* SnPtS₄ (P2/m), sheet, 2L: LDA cleaving energy 0.31 J m⁻²
* rock-salt BaS (Fm3̄m): r2SCANh computed min. direct gap 3.28 eV, calculated density 4.24 g/cc, ΔE vs. competing phases -339 meV atom⁻¹ [measured: smallest direct gap = 3.94 eV (NaCl structure, 2 K, at X), density = 4.25 g/cm³ (given as specific gravity)]
* MgSiNi₃ (Pm3̄m): PBEsol volume 14.6 Å³/atom
* EuCuP (P6₃/mmc): r2SCAN+U, with Eu²⁺ and U = 5 eV bottom of the unoccupied 4f states (r2SCAN+U) 8.8 eV, uppermost filled 4f level position calculated with r2SCAN + Hubbard U -1.3 eV
* La₃YSe₆ (R3̄c): HSE06 computed min. direct gap 2.03 eV
* Y₅Ge₃ (P6₃/mcm): PET-OMAD, quasi-harmonic to first order, on a structure that the potential relaxed and DFT didn't α_c (300 K, MLIP) 10.8 10⁻⁶/K
* HgIn (P3̄m1): r2SCAN+rVV10 calculated density 10.41 g/cc, cohesive energy of the solid 1.69 eV atom⁻¹, total DOS at the Fermi energy 0.357 per eV per atom
* Mn4Se3S (P-6m2): r2SCAN+rVV10 DOS effective mass of electrons m_de 2.30 m0, m*_e along the lightest axis 0.61 m0, electron effective mass in the heaviest direction 3.28 m0, energy separation to the next conduction band at the CBM 0.22 eV, density of states effective mass of holes m_dh 0.76 m0, smallest principal effective mass of holes 0.32 m0
* NaNCO (R3m), at 2.5 GPa: PBEsol elastic stiffness constant C44 -8.60 GPa
* elpasolite Cs₂AgSbCl₆: r2SCAN+rVV10 E_f -1.59 eV atom⁻¹
* CsLiY₂O₄ (R3̄m): r²SCAN total magnetic moment per atom 0.00 μB per atom
* TaWTi₂ (F4̄3m): r²SCAN (remark: doubtful) volume 16.9 Å³/atom
* fcc Al: PBE volume 16.5 Å³/atom [measured: volume = 16.41 Å³/atom (diffraction)]
* BaSi₂ (P4₁32), at the lattice parameters of SrSi₂: r²SCAN lowest zone-centre optic mode frequency (negative when imaginary) 67.26 cm^-1
* LiCaLa3Ge3 (P-31m): r²SCAN calculated density 4.96 g/cc, cohesive energy of the solid 4.18 eV atom⁻¹, total DOS at the Fermi energy 0.11 per eV per atom
* L12 TaRh₃ (Pm3̄m): r²SCAN calculated density 14.10 g/cc, total DOS at the Fermi energy 0.466 per eV per atom